Y2Tc3Ru (P63/mmc) was studied in DFT (r2SCAN), where its rigidity modulus equals 36.1 GPa and its Young modulus equals 101 GPa.
Within r2SCAN+rVV10, Cs3In2Cl7 (I4/mmm) is found to have a free-carrier plasma frequency of 2.36 eV, an rms band velocity at the Fermi level of 6.34 ×10⁵ m/s, a product of electrical resistivity ρ and carrier mean free path λ of 60.8 ×10⁻¹⁶ Ω m², a smallest principal plasma frequency of 0.03 eV, a largest intraband plasma frequency of 2.89 eV and a product of resistivity and electron mean free path along the most favourable axis of 40.6 ×10⁻¹⁶ Ω m².
Within r2SCAN+U, BiCrO3 (C2/c) is found to have a total magnetic moment per atom of 0.00 μB per atom. Experiment gives it a saturation moment per atom of 0.01 μB (in a saturating field, approximate weak net moment of antiferromagnet, below 120 K).
Mo2CrB2 (P4/mbm) was studied in DFT (r2SCAN), where its K0 equals 291 GPa.
Within DFT (r2SCAN), AlPO4 (P-4m2) is found to have an enthalpy of formation of -2.66 eV per atom. Measurements on AlPO4 (P3221) find a formation enthalpy of -1734 kJ/mol (298.15 K, HF solution calorimetry of Juza et al.).
Va_H in C16H12K2O6 (P21/c) (site 4e at 0.19 0.71 0.24) was studied in r2SCAN+rVV10 with HSE06 band edges, where its ε(+/0) − Ev equals 2.07 eV, its Ec − ε(+/0) equals 2.63 eV, its ε(0/−) − Ev equals 3.33 eV and its Ec − ε(0/−) equals 1.37 eV.
Within r2SCAN+rVV10, Ta2MoTe2S4 (P3m1) is found to have a free-carrier plasma frequency of 1.79 eV, an rms band velocity at the Fermi level of 2.12 ×10⁵ m/s, a product of electrical resistivity ρ and carrier mean free path λ of 38.9 ×10⁻¹⁶ Ω m², a smallest principal plasma frequency of 0.22 eV, a largest intraband plasma frequency of 2.19 eV and a product of resistivity and electron mean free path along the most favourable axis of 26.2 ×10⁻¹⁶ Ω m².
LaRuSn (C2/m) was studied in DFT (r2SCAN), where its 46 component of the elastic stiffness tensor in Voigt notation equals 5.4 GPa.
Within DFT (r2SCAN), Sr2Pd3Al5 (Ibam) is found to have a CIE 1976 lightness of 83, a CIE a* of 0.00, a colour coordinate b* of 15 and a colour coordinate C* (CIELAB) of 15.
Ga on Sn's site in rutile SnO2 (P42/mnm) was studied in r2SCAN, against HSE06's band edges, where its ionization energy of the deepest defect level, measured from the nearer band edge equals 0.95 eV and its EA − EV of the dopant equals 0.95 eV.
Within HSE12s, ordered Mg0.4Zn0.6Te (I-4m2) (-0.75% uniaxial strain along [110]) is found to have a computed lowest direct bandgap of 2.525 eV.
Within DFT (r2SCAN), La4HfN5 (I4) is found to have an average La Bader charge of 1.72 e, an average Hf Bader charge of 2.24 e and an average N Bader charge of -1.83 e.
Within r2SCAN+rVV10, Rb2Ce2ZrSe6 (C2/m) is found to have a number of 4p electrons per selenium atom in filled states of 4.7 and a centroid of the occupied Se 4p PDOS (E_VBM = 0) of -2.86 eV.
Within hybrid DFT (HSE06), Sc3VN4 (Cmmm) (remark: doubtful: the run may have ended in a false, metastable or unconverged electronic or spin state) is found to have a mean density of states in a window of roughly ±0.2 eV centred on EF of 0.059 states/eV per atom and a spin polarisation of the electronic states near the Fermi level of 84.63 %.
Within r2SCAN+rVV10 with HSE06 band edges, Se_Zn in ordered Mg0.5Zn0.5Se (I-42d) (in the growth that favours it most) (remark: further charges may be stable) is found to have an energy of formation for net charge +2 with the electron chemical potential at the VBM of 0.65 eV, an energy of formation for net charge +1 with the electron chemical potential at the VBM of 0.97 eV, an energy of formation for net charge 0 with the electron chemical potential at the VBM of 1.75 eV, an energy of formation for net charge -1 with the electron chemical potential at the VBM of 3.79 eV and an energy of formation for net charge -2 with the electron chemical potential at the VBM of 5.83 eV.
Tm_Cs in CsTmZnTe3 (Cmcm) was studied in hybrid DFT (HSE06) (remark: further charges may be stable; 4f levels left out), where its ε(2+/+) − Ev equals 1.31 eV, its Ec − ε(2+/+) equals 0.78 eV, its ε(+/0) − Ev equals 1.70 eV and its Ec − ε(+/0) equals 0.39 eV.